First-principles data

brannerite-type CuV2O6 in C2/m by DFT-r2SCAN (remark: elastically unstable) => stiffness coefficient c46 -66.3 GPa
DyPd2Ge in Pnma by DFT-r2SCAN => Fermi-level density of states 0.32 per eV per atom
NbZnAl in Amm2 by DFT-r2SCAN => stiffness coefficient c44 114 GPa, stiffness coefficient c55 110 GPa, stiffness coefficient c66 112 GPa
La2W3O12 in C2/c by DFT-r2SCAN => elastic shear modulus 30 GPa, modulus of elasticity in tension 78 GPa
PbO2 in Pnma by DFT-r2SCAN => number of 6s electrons per lead atom in filled states 1.0, normalized first moment of the occupied Pb 6s projected density of states about E_F -6.79 eV, number of 6p electrons per lead atom in filled states 0.9, normalized first moment of the occupied Pb 6p projected density of states about E_F -3.10 eV, number of 2p electrons per oxygen atom in filled states 4.8, normalized first moment of the occupied O 2p projected density of states about E_F -1.84 eV
Y6AsSe5 in C2/m by DFT-r2SCAN => mean Y Bader volume 16.1 Å^3, mean As Bader volume 32.8 Å^3, mean Se Bader volume 32.0 Å^3
Cd2HgZnSe4 in P-4m2 by PET-MAD-S 1.6 (machine-learned potential) => Hill shear modulus 18.23 GPa, E_VRH 48.81 GPa, elastic modulus C11 77.66 GPa, elastic modulus C12 28.04 GPa, elastic modulus C13 43.77 GPa, elastic modulus C33 68.15 GPa
cubic LaZn (100)/defect chalcopyrite ZnAl2Te4 (100) by r2SCAN+rVV10 => minimum interfacial distance 3.00 Å, dipole potential step across the interface -1.80 eV
VTe3 in P21/c by r2SCAN+rVV10 => computed smallest valence-to-conduction band separation at the same k-point 0.46 eV, computed band gap with SOC 0.44 eV
B20 MnSi in P213, double counting: fixed, bands: r2scan, kelvin: 600 by r2SCAN+DMFT at 600 K with a fixed double counting, paramagnetic => PM-state E_gap (DMFT) 0.0 eV, DMFT persistent local moment 0.64 μB, DMFT local moment μ_loc (instantaneous) 1.94 μB; vs observed: MnSi (P213): band gap = 0 eV (a metal, no gap)
CuSiAsO in R3m by SevenNet-0 (machine-learned potential) => frequency of the lowest Γ-point optical mode (negative values denote imaginary frequencies) 38.72 1/cm
Pd2PtI6 in C2/m by r2SCAN+rVV10 => ΔE_hull 49 meV per atom, crystal binding energy relative to isolated atoms 2.83 eV/atom, ρ 6.67 g cm⁻³, spin-orbit-corrected formation energy per atom -0.173 eV/atom
HfAg5 in P4/mmm by DFT-r2SCAN (remark: doubtful) => Im(ñ) at 589 nm 3.976
AgCuO2 in C2/m by DFT-r2SCAN => stiffness coefficient c11 53.5 GPa, stiffness coefficient c12 40.6 GPa, stiffness coefficient c13 41.4 GPa, stiffness coefficient c22 307 GPa, stiffness coefficient c23 50.3 GPa, stiffness coefficient c33 85.8 GPa
Au2Zn2Sn in I4/mmm by DFT-r2SCAN => mean Au Bader volume 22.8 Å^3, mean Zn Bader volume 13.4 Å^3, mean Sn Bader volume 21.3 Å^3
Mg8In2Sb in C2/m by DFT-r2SCAN => elastic shear modulus 19.2 GPa, modulus of elasticity in tension 50.3 GPa, Poisson ratio (ν) 0.31, ρ 3.64 g cm⁻³, K 44.6 GPa, universal anisotropic index 0.15
3C-SiC in F-43m, Al–Al defect pair (Al_Si–Al_Si) by DFT-r2SCAN => (−1/0) defect level above the top of the valence band 0.12 eV, (−2/−1) defect level above the top of the valence band 0.63 eV
Cs2LuYSi2S8 in P1 by PBEsol ΔSCF, scaled to measurement => estimated position of the lowest-energy 4f–5d absorption of trivalent cerium 2.92 eV
La5Sc4 in I4/mmm by DFT-r2SCAN => ρ × λ (worst axis) 21.8 ×10⁻¹⁶ Ω m², current spin polarisation P 11 %
Tl5SrTiNbSe8(100) slab in Pc, alternative termination by r2SCAN+rVV10 => γ_surf 0.27 J m⁻²
SrGe4O9 in P321 by DFT-r2SCAN => ΔE_hull 0.0 meV per atom, crystal binding energy relative to isolated atoms 5.14 eV/atom, ρ 4.87 g cm⁻³
Pd6B in Fddd by DFT-r2SCAN => Fermi-level density of states 0.53 per eV per atom
AgNbS2 in P63/mmc by DFT-r2SCAN => Pugh's ductility index (B/G) 2.85, P-wave velocity V_P 5.00 km s⁻¹, transverse sound velocity 2.45 km s⁻¹, average sound velocity 2.75 km s⁻¹, Debye temperature T_D 306 K, κ_L,min 0.77 W/(m·K)
Fe3Al in Fm-3m by DFT-r2SCAN => a 5.788 Å, ρ 6.662 g cm⁻³, average nearest-neighbour interatomic distance 2.506 Å, shortest Fe–neighbor distance in the first coordination shell 2.506 Å, longest Fe–neighbour distance in the first coordination sphere 2.506 Å; vs observed: a = 5.792 Å (BiF3 type (D03)), density = 6.7 g/cm³
Ta4Ti2C3 in P3m1 by PET-OMAD-S (machine-learned potential) => V/N 13.3 Å³ per atom
Li4FeSbO6 in C2 by DFT-HSE06 => computed smallest valence-to-conduction band separation at the same k-point 3.85 eV, computed band gap with SOC 3.82 eV
Ca6Pt2N in P21/c by DFT-r2SCAN => stiffness coefficient c46 -1.1 GPa
cubic ScB12, dilute O atom occupying a B lattice site (O_B) by DFT-r2SCAN (remark: with a chemical potential of -0.02 eV for the replaced atom) => impurity solution energy relative to its pure element -0.20 eV
YNb4S8 in P63/mmc by DFT-HSE06 => largest absolute integrated magnetization in any Nb atomic sphere 0.15 μB
YSc2Au in Cmcm by DFT-r2SCAN => partial DOS of Y 4d states at E_F per eV and Y atom 0.92, partial DOS of Sc 3d states at E_F per eV and Sc atom 0.76, partial DOS of Au 5d states at E_F per eV and Au atom 0.051
La2ZrN2S2 in I4/mmm by DFT-r2SCAN => electric field gradient V_zz at S -0.20 ×10²¹ V/m², S-site field-gradient asymmetry parameter 0.00, S quadrupolar coupling magnitude 0.343 MHz, highest nuclear quadrupole resonance frequency of sulfur 0.172 MHz
Y3S2 in R-3m by DFT-r2SCAN => Fermi-level density of states 0.35 per eV per atom